At the an estimate of Ce³⁺'s light (PBEsol ΔSCF and a learned potential's force constants) level, langasite-type La3Ga5HfO14 shows a predicted Stokes shift ΔS of the Ce³⁺ activator of 0.29 eV and an estimated bandwidth of each component of the Ce³⁺ emission doublet at 300 K of 215 meV.
According to an estimate of Ce³⁺'s light (PBEsol ΔSCF and a learned potential's force constants), olivine-type dicalcium germanate has a predicted Stokes shift ΔS of the Ce³⁺ activator of 0.42 eV and an estimated bandwidth of each component of the Ce³⁺ emission doublet at 300 K of 272 meV.
According to an estimate of Ce³⁺'s light (PBEsol ΔSCF and a learned potential's force constants), Ca2Hf3O8 in C2/m, monoclinic has a predicted Stokes shift ΔS of the Ce³⁺ activator of 0.60 eV and an estimated bandwidth of each component of the Ce³⁺ emission doublet at 300 K of 320 meV.
At the an estimate of Ce³⁺'s light (r2SCAN+U ΔSCF and a learned potential's force constants) level, pyrochlore La2Hf2O7 in Fd-3m shows a predicted Stokes shift ΔS of the Ce³⁺ activator of 0.15 eV and an estimated bandwidth of each component of the Ce³⁺ emission doublet at 300 K of 155 meV.
At the an estimate of Ce³⁺'s light (PBEsol ΔSCF and a learned potential's force constants) level, Gd2SiO5 in Pnma shows a predicted Stokes shift ΔS of the Ce³⁺ activator of 0.18 eV and an estimated bandwidth of each component of the Ce³⁺ emission doublet at 300 K of 177 meV.
According to an estimate of Ce³⁺'s light (r2SCAN+U ΔSCF and a learned potential's force constants), Sr2AlPN4 in I-4, tetragonal has a predicted Stokes shift ΔS of the Ce³⁺ activator of 0.18 eV and an estimated bandwidth of each component of the Ce³⁺ emission doublet at 300 K of 168 meV.